Formula  Space group  System  measured  Theory  Remark  Result
tetragonal BiSr$_{4}$NTe  I4mm, No. 107  -  -  r2SCAN+rVV10  -  energy separation between the two highest valence bands 0.00 eV
monoclinic Mo$_{3}$Tm$_{2}$Si$_{4}$(100) slab  P2$_{1}$/c, No. 14  Si-terminated, with Tm beneath  -  DFT (r2SCAN)  -  surface energy σ 1.79 J/m^2
monoclinic RhNi$_{6}$Co$_{2}$  C2/m, No. 12  -  -  r2SCAN with spin–orbit coupling  -  magnetization due to electron spin 1.08 T
orthorhombic GaIn$_{5}$  Cmmm, No. 65  -  -  DFT (r2SCAN)  -  formation enthalpy 0.04 eV atom⁻¹
orthorhombic Ru$_{3}$TiO$_{8}$  Immm, No. 71  -  -  DFT (r2SCAN)  the magnetic order is undecided  maximum local moment m$_{max}$ 1.03 Bohr magnetons; saturation magnetization 0.00 T; abs((N_↑ − N_↓)/(N_↑ + N_↓)) at E$_{F}$ 0.00 %
triclinic SrLiP$_{3}$O$_{9}$  P$\bar{1}$, No. 2  -  -  r2SCAN+rVV10  -  B$_{0}$ 56 GPa
monoclinic CuKRbAs  P2$_{1}$/m, No. 11  -  -  DFT (r2SCAN)  -  volume per atom 29.4 Å3/atom
SrAl2B2O7  R32  -  -  HSE06+BSE  -  lowest direct exciton binding energy 1.195 eV; E$_{opt}$ (first bright exciton) 5.215 eV; refractive index n at 589 nm with electron-hole interaction 1.632
monoclinic Ba$_{2}$Si$_{3}$O$_{8}$  P2$_{1}$, No. 4  +0.75% biaxial strain in the (001) plane  unstrained Ba2Si3O8 (P21): volume = 15.67 Å³/atom (diffraction)  rigid-ion Morse (force field)  -  volume per atom 16.2 Å3/atom
orthorhombic SnCa$_{3}$Se$_{4}$  Cmmm, No. 65  -  -  hybrid DFT (HSE06)  -  theoretical minimum direct band gap 2.41 eV; bandgap calculated with spin–orbit coupling (SOC) 2.37 eV
FeB-type TiSi  Pnma  -  -  DFT (r2SCAN)  -  electron-phonon coupling parameter λ$_{ep}$ 0.12; proportion of the total e-ph coupling strength λ carried by the three lowest-lying branches 16 %; SC transition temperature (Tc) 0.00 K; T$_{c}$^aniso 0.00 K; electronic specific heat coefficient γ including electron-phonon enhancement 1.2 mJ/(K² mol of formula units); total DOS at the Fermi level (both spins) 0.23 per eV per atom
monoclinic Zn$_{2}$Na$_{3}$KGe$_{2}$  Pm, No. 6  -  -  DFT (r2SCAN)  -  formation enthalpy -0.18 eV atom⁻¹
orthorhombic ZnHgCd$_{2}$Se$_{3}$S  Pmm2, No. 25  +2.4% biaxial strain in the (001) plane, other dimensions held  -  DFT (LDA)  doubtful: the gap is so narrow that the bands may be crossed or inverted  theoretical energy band gap 0.06 eV
Ba4AgSb3O12  Im-3m  holes  -  HSE06 with spin–orbit coupling  -  max. power factor/τ (T = 300 K) 8.7 ×10¹⁰ W/(m K² s); max. power factor/τ (T = 600 K) 24 ×10¹⁰ W/(m K² s); max. power factor/τ (T = 900 K) 32 ×10¹⁰ W/(m K² s)
orthorhombic Pd$_{6}$NiMo$_{2}$  Fmmm, No. 69  -  -  r2SCAN with spin–orbit coupling  -  magnetization due to electron spin 0.11 T
bixbyite In$_{2}$O$_{3}$  Ia$\bar{3}$, No. 206  C-for-O substitution next to a Ga-for-In substitution (C$_{O}$–Ga$_{In}$)  -  hybrid DFT (HSE06)  C_O–Ga_In(+6) may not be converged  total magnetic moment in charge state +6 0 Bohr magnetons